At the DFT-r2SCAN level, tetragonal Ca2Rh5InB2 [P4/mbm, no. 127] shows a worst-axis ρ0λ of 24.8 ×10⁻¹⁶ Ω m².

At the r2SCAN+rVV10 with HSE06 band edges level, a palladium monotelluride (10-10)/InGaO3(11-20) stack (remark: this method failed a lab check: a barrier's change between two metals on one substrate) shows an electron barrier height of 1.31 eV and a hole barrier height of 1.99 eV.

According to DFT-r2SCAN, GdZnAl [P63/mmc] has a d ln μ/d ln V of the magnetic moment μ of 0.04 and a bulk modulus of 70.0 GPa.

According to DFT-r2SCAN, hexagonal Y3PtAgAuIn3 [P-6, no. 174] has a spectral position of the reflectivity minimum of 450 nm and a reflectance R(λ_dip) of 46 %.

At the DFT-r2SCAN level, orthorhombic Zr2TiN [Immm, no. 71] shows an ε2 at 0.5 eV excluding the intraband (Drude) term of 21, an ε2 at 0.75 eV excluding the intraband (Drude) term of 25, an ε2 at 1 eV excluding the intraband (Drude) term of 27, an ε2 at 1.25 eV excluding the intraband (Drude) term of 31, an ε2 at 1.5 eV excluding the intraband (Drude) term of 24 and an ε2 at 2 eV excluding the intraband (Drude) term of 21.

At the DFT-r2SCAN level, orthorhombic MgTa2O6 (magnesium tantalate) [Pmn2_1, no. 31] shows a powder SHG coefficient of 4.30 pm/V, a max. d_SHG (all polarizations parallel) of 10.1 pm/V and a Miller's delta of 0.077 pm/V.

At the DFT-r2SCAN level, orthorhombic BaAu5Ga2 [Immm, no. 71] shows a worst-axis ρ0λ of 23.3 ×10⁻¹⁶ Ω m².

According to r2SCANh, rhombohedral Be3Zn2SeTe4 [R3m, no. 160] (-0.75% [11-20] uniaxial strain) has a calculated Eg of 2.2 eV.

According to DFT-r2SCAN, neutral Vac_Ta in orthorhombic LaTaO4 (lanthanum tantalate) [Cmc2_1, no. 36] (Ta-rich chemical potentials) has a ΔEf of 15.1 eV.

According to DFT-r2SCAN, tetragonal LaTa2Ru3 [P4/mmm, no. 123] has a magnitude of the Ta quadrupole coupling constant of 564 MHz and a Ta NQR frequency ν_NQR (highest line) of 121 MHz.

At the r2SCAN+rVV10 with HSE06 band edges level, Se_Br in orthorhombic Ba2AsSe3Br [Pnma, no. 62] (remark: further charges may be stable) shows an unpaired electron number in the q = 0 state of 1 and an unpaired electron number in the q = -1 state of 0.00.

At the r2SCAN shifted to the HSE06 gap level, Na4Pd(PO4)2 [C2/m] shows a direct optical absorption onset E_onset at 1 μm⁻¹ of 4.20 eV, a calculated optical absorption onset relative to Eg of 0.05 eV, a direct optical absorption onset E_onset at 10 μm⁻¹ of 5.44 eV, an optical absorption coefficient for vertical transitions at a wavelength of 589 nm of 0.00 per μm and a η_max of an ideal 0.5 μm thick solar cell (direct transitions only) of 0.0 %.

At the DFT-PBEsol level, cubic Tl3TaS4 [I-43m, no. 217] shows a cell parameter a of 7.600 Å. As measured, it has a = 7.67 Å (diffraction).

According to DFT-r2SCAN, monoclinic W2Rh2Pt [C2/c, no. 15] has a cell volume per atom of 15 Å³ per atom.

At the DFT-HSE06 level, O vacancy in Ra2B5O9I [Pnn2] (site 4c at 0.23 0.3 0.05) (remark: further charges may be stable) shows a (2+/0) CTL above the VBM of 3.18 eV and a (2+/0) CTL below the CBM of 2.17 eV.

According to DFT-r2SCAN, cubic PaNiSn [F-43m, no. 216] has a cell volume per atom of 22 Å³ per atom.